Computed values

Task: estimate the r2SCAN+U result for BaCeO2Cl (P4mm, tetragonal).
Answer: cell volume per atom 25.2 Å3/atom

Q: What does DFT-r2SCAN give for T′-La2CuO4 (I4/mmm, tetragonal) (ε_biax = +1% in the (001) plane)?
A: The cell volume per atom is 14.6 Å3/atom.
In the lab, unstrained La2CuO4 (Cmce) shows a volume of 13.58 Å³/atom (diffraction).

Q: What does DFT-r2SCAN give for Ir8Te5S7 (P1, triclinic) (ε_biax = +2.4% in the (001) plane)?
A: The cell volume per atom is 19.5 Å3/atom.

Q: What does DFT-r2SCAN give for Ag2CuAl5 (Cmmm) (-1.5% biaxial strain in the (010) plane)?
A: The cell volume per atom is 15.3 Å3/atom.

Task: estimate the DFT-r2SCAN result for RhSbP (P2_1/c, monoclinic).
Answer: cell volume per atom 18.5 Å3/atom

Q: What does r2SCAN+rVV10 give for TaTe3 (P2_1/m, monoclinic)?
A: The cell volume per atom is 28.3 Å3/atom.

Task: estimate the PET-OMat-S (machine-learned potential) result for Ta2Si (Pnma, orthorhombic).
Answer: cell volume per atom 16.5 Å3/atom

Q: What does PET-OMat-S (machine-learned potential) give for YNi2Ge (P63/mmc)?
A: The cell volume per atom is 16.3 Å3/atom.

Task: estimate the DFT-r2SCAN result for Sr2NiGa5Si (P6_3/mmc, hexagonal).
Answer: cell volume per atom 21.4 Å3/atom

Task: estimate the DFT-r2SCAN result for SrNi4Sn2 (I4/mcm).
Answer: cell volume per atom 16.9 Å3/atom

Task: estimate the PET-OMAD-S (machine-learned potential) result for TiGeSe (P4/nmm).
Answer: cell volume per atom 16.6 Å3/atom

Task: estimate the DFT-r2SCAN result for Rh2Pt4In7Sn (Pm, monoclinic) (+0.8% uniaxial deformation along [100]).
Answer: cell volume per atom 20.9 Å3/atom

Q: What does r2SCAN+rVV10 give for PbCrO4 (P2_1/c, monoclinic)?
A: The cell volume per atom is 14.2 Å3/atom.
As measured, PbCrO4 (P21/c) has a volume of 14.62 Å³/atom (diffraction).

Task: estimate the r2SCAN+rVV10 result for C10H17N3PbS2 (P-1, triclinic).
Answer: cell volume per atom 9.7 Å3/atom

Q: What does DFT-PBEsol give for Nb3VMo2Al2 (C2, monoclinic)?
A: The cell volume per atom is 15.7 Å3/atom.

Task: estimate the Stillinger-Weber (force field) result for Cd8SeS3Te4 (Pm, monoclinic) (at 3 GPa).
Answer: cell volume per atom 27.9 Å3/atom

Task: estimate the WC result for Pd3PtAg2S6 (P-3m1, trigonal) (at 16 GPa).
Answer: cell volume per atom 15.4 Å3/atom

Q: What does PET-OMAD-S (machine-learned potential) give for Hf2GaC (R3m)?
A: The cell volume per atom is 16.0 Å3/atom.

Task: estimate the HISS result for Ga4AlAs3N2 (C2, monoclinic) (at 16 GPa).
Answer: cell volume per atom 15.1 Å3/atom

Task: estimate the DFT-r2SCAN result for LaMgInSn (Pmmm, orthorhombic).
Answer: cell volume per atom 26.9 Å3/atom

Task: estimate the DFT-r2SCAN result for FeIr4Al2B (Amm2, orthorhombic).
Answer: cell volume per atom 12.8 Å3/atom

Q: What does DFT-r2SCAN give for La3IrC4 (C2/m, monoclinic)?
A: The cell volume per atom is 18.0 Å3/atom.

Q: What does PBEsol+D3(BJ) give for In2S3 (Imm2, orthorhombic) (+1% uniaxial deformation along [100])?
A: The cell volume per atom is 24.1 Å3/atom.
When unstrained In2S3 (R-3c) is measured, the volume is 21.83 Å³/atom (diffraction).

Task: estimate the DFT (LDA) result for 1T-TiS2 (-1% uniaxial deformation along [11-20]).
Answer: cell volume per atom 17.2 Å3/atom
Measurements on unstrained TiS2 (P-3m1) find a volume of 19.14 Å³/atom (diffraction).